Simulation summary

r2SCAN meta-GGA predicts that CaMg₂S₃ (space group P-3m1) (at a temperature of 300 K) has a frequency at 50% cumulative lattice thermal conductivity of 127 cm-1 and a frequency at 90% cumulative lattice thermal conductivity of 237 cm-1.
r2SCAN meta-GGA gives Ca5MnP4 (space group Cm) a highest lattice vibrational frequency of 374 cm-1, a zone-center wavenumber ν_LO of the highest longitudinal mode of 374 cm-1, an average phonon frequency ⟨ω⟩ of 190 cm-1, a Debye temperature from the mean phonon frequency of 365 K, a largest frequency gap in the phonon band structure of 8 cm-1 and a phonon zero-point energy E_ZP of 35.4 meV atom⁻¹.
DFT (PBEsol) gives LuSi (space group Cmcm) (remark: without LO-TO splitting) a highest Γ-point phonon frequency of 369 cm-1.
r²SCAN+rVV10 gives monoclinic K₂TeBr₆ a vibrational free energy at 50 K of 16 meV atom⁻¹, a vibrational free energy at 100 K of 7 meV atom⁻¹, a vibrational free energy at 200 K of -26 meV atom⁻¹, a vibrational free energy at 298 K of -71 meV atom⁻¹, a vibrational free energy at 600 K of -253 meV atom⁻¹ and a vibrational free energy at 1000 K of -554 meV atom⁻¹.
r²SCAN shifted to the HSE06 gap predicts that Na₃LiU₃S₈ (space group R-3m) has an index of refraction at 589 nm for light polarized perpendicular to the c-axis of 3.08 and a RI at 589 nm (along c) of 2.15.
r²SCAN + spin-orbit coupling predicts that CB electrons in orthorhombic WP₂ (remark: The undoped crystal's own electrons and holes change the coefficient by 10 μV/K or more up to 10²¹ per cm³ at 300 K, up to 10²¹ at 600 K and up to 10²¹ at 900 K, and the second set's often at heavier doping and lower temperature too. Those values, of which some even have their sign reversed, hang on the overlap, and on giving electrons and holes the same relaxation time. r2SCAN can close a real gap. HSE06 gives these bands no gap) has a Seebeck coefficient S at T = 300 K and doping concentration 1e+18 cm⁻³ of 2 μV K⁻¹, a Seebeck coefficient S at T = 300 K and doping concentration 1e+19 cm⁻³ of 2 μV K⁻¹, a Seebeck coefficient S at T = 300 K and doping concentration 1e+20 cm⁻³ of 2 μV K⁻¹ and a Seebeck coefficient S at T = 300 K and doping concentration 1e+21 cm⁻³ of 1 μV K⁻¹.
DFT (PBE) predicts that CeNi₂Al₃ (space group P6/mmm) has a formation energy from the elements of -0.60 eV per atom.
r2SCAN meta-GGA gives MgInRhO4 (space group P4122) (at 300 K) a median mean free path of heat carriers of 170 nm, a median group speed of heat-conducting phonon modes of 3.3 km s⁻¹ and a median lifetime of heat-carrying phonons of 53 ps.
r²SCAN+U gives Fe₇O₈ (space group P-1) a largest local moment of 3.97 Bohr magnetons, a saturation magnetic polarisation J_s of 0.29 T and an energy of the lowest non-ferromagnetic order relative to the ferromagnetic state of -42 meV per magnetic atom.
r2SCAN meta-GGA predicts that Na₂Cu₂ThSe₄ (space group C2/m) has a sodium electric field gradient (V_zz) of 0.46 ×10²¹ V/m², an EFG asymmetry (Na) of 0.19, a magnitude of the Na quadrupole coupling constant of 1.15 MHz, a highest pure quadrupole resonance frequency of sodium of 0.576 MHz, a copper electric field gradient (V_zz) of 1.56 ×10²¹ V/m² and an EFG asymmetry (Cu) of 0.30.
r²SCAN+U+rVV10 predicts that Na₂VBr₄ (space group Cmmm) has a MFA critical temperature T_c of 12 K, a T_CW of 12 K and an energy width of the spin-wave spectrum of 4.5 meV.
HSE06 hybrid DFT predicts that W replacing Hf in ordered Hf₀.₅Zr₀.₅O₂ (space group Pc) (ordered alloy structure) has an E(+/2+) - E_VBM of 3.06 eV, an E_CBM - E(+/2+) of 2.53 eV, an E(0/+) - E_VBM of 3.43 eV, an E_CBM - E(0/+) of 2.15 eV, an E(-/0) - E_VBM of 4.73 eV and an E_CBM - E(-/0) of 0.86 eV.
DFT-LDA gives CaAgAsS₄ (space group C2) (remark: doubtful: the cells may differ in a second way, such as a distortion that only some of them made, so their differences needn't come from the stated change) a calculated E_gap of 0.98 eV.
r2SCAN meta-GGA predicts that MgRhPd₂B (space group P4/mmm) has a magnesium electric field gradient (V_zz) of 0.50 ×10²¹ V/m², an EFG asymmetry (Mg) of 0.00, a magnitude of the Mg quadrupole coupling constant of 2.39 MHz, a highest pure quadrupole resonance frequency of magnesium of 0.718 MHz, a rhodium electric field gradient (V_zz) of -1.95 ×10²¹ V/m² and an EFG asymmetry (Rh) of 0.00.
r2SCAN meta-GGA predicts that Hf₃Ir₆Si₅ (space group Pmmn) has a formation energy from the elements of -0.99 eV per atom.
DD-RSH-CAM gives ordered Cd₀.₈Mg₀.₂Se (space group I-4m2) a calculated smallest direct gap of 2.273 eV.
DFT-LDA predicts that wurtzite BeO ([11-20] axis strained uniaxially by -1%) has a calculated smallest direct gap of 7.694 eV. As measured, unstrained BeO (P63mc) has a band gap of 10.4 eV.
DFT (PBEsol) gives KAuI₄(0 0 1) surface (space group P2₁/c) (6.8 Å thick layer) a surface EA of 4.78 eV.
HSE06 hybrid DFT gives AgAlS₂ (space group P3m1) (-0.5% isotropic strain within the (10-10) plane) a cell volume per atom of 18.3 Å³/atom. Experiment gives unstrained AgAlS2 (P3m1) a volume of 18.14 Å³/atom (diffraction).
r²SCAN+SOC predicts that BaZn₂Sb₂(10-11) surface (space group P-3m1) (10.5 Å thick layer) has a surface ionization energy of 3.64 eV.
r2SCAN meta-GGA gives the (010) surface of VCr2C2 (space group Cmcm) (ending in half a plane of C over half a plane of C and 2 Cr) a change in distance of the outermost C atoms from the slab midplane on relaxation of -0.57 Å.
HSE06 + spin-orbit coupling predicts that mobile holes (h⁺) in MgBe₂N₂ (space group P-3m1) has a Seebeck coefficient S at T = 600 K and doping concentration 1e+18 cm⁻³ of 688 μV K⁻¹, a Seebeck coefficient S at T = 600 K and doping concentration 1e+19 cm⁻³ of 490 μV K⁻¹, a Seebeck coefficient S at T = 600 K and doping concentration 1e+20 cm⁻³ of 294 μV K⁻¹ and a Seebeck coefficient S at T = 600 K and doping concentration 1e+21 cm⁻³ of 123 μV K⁻¹.
r²SCAN+rVV10 gives CsRb₃Au₆S₅ (space group P31m) an electron density-of-states effective mass of 0.97 m₀, an effective density of states at the conduction band edge at 300 K of 2.4e+19 cm^-3, an energy of the next conduction band above the lowest one of 0.52 eV, a valence-band hole effective mass of 5.4 m₀, a m_dh* of 9.7 m₀ and a valence-band effective DOS at 300 K of 7.5e+20 cm^-3.
r2SCAN meta-GGA gives La2Ni3In5 (space group Cmc21) a La 5d contribution to N(E_F) in states per eV per La atom of 0.73, a La 4f contribution to N(E_F) in states per eV per La atom of 0.098, a Ni 3d contribution to N(E_F) in states per eV per Ni atom of 0.53, an In 5s contribution to N(E_F) in states per eV per In atom of 0.055 and an In 5p contribution to N(E_F) in states per eV per In atom of 0.46.
r²SCAN+rVV10 predicts that Ba₆Pt₂P (space group C2/m) has a bulk modulus of 15 GPa.
HSE06 hybrid DFT gives C₈H₁₀Ag₂N₆O₄S (space group C2/c) a calculated smallest direct band-gap energy E_g,dir of 3.60 eV and a calculated electronic band gap E_g with SOC included of 3.55 eV.
r2SCAN meta-GGA gives Sr₂ZnNbO₆ (space group P2₁/c) a DOS at the Fermi level of 0.29 per eV per atom.
r²SCAN+rVV10 predicts that Ba₃P₂Se₈ (space group P2₁/c) has a Pugh's ratio B/G of 2.13, a longitudinal sound velocity v_L of 3.35 km s⁻¹, a shear sound velocity of 1.80 km s⁻¹, a mean acoustic wave velocity of 2.01 km s⁻¹, a Debye characteristic temperature of 194 K and a κ_min of 0.41 W/m·K.
r2SCAN meta-GGA gives anatase-type SnO2 (space group I41/amd) a minimum Sn–O interatomic distance of 2.05 Å.
DFT (PBEsol) predicts that Mg4Zn2STe5 (space group P3m1) (on the lattice of Mg4Sn2STe5) has a N(E) within ~0.4 eV of E_F of 0.220 states/eV per atom.
r2SCAN meta-GGA predicts that Na3BiO4 (space group P2/c) (remark: without LO-TO splitting) has a highest Γ-point phonon frequency of 583 cm-1.
HSE06 hybrid DFT predicts that RaPbBr₄ (space group P4/mmm) has a calculated smallest direct band-gap energy E_g,dir of 3.68 eV, a calculated electronic band gap E_g with SOC included of 3.07 eV and a calculated smallest same-k valence-to-conduction gap with SOC of 3.07 eV.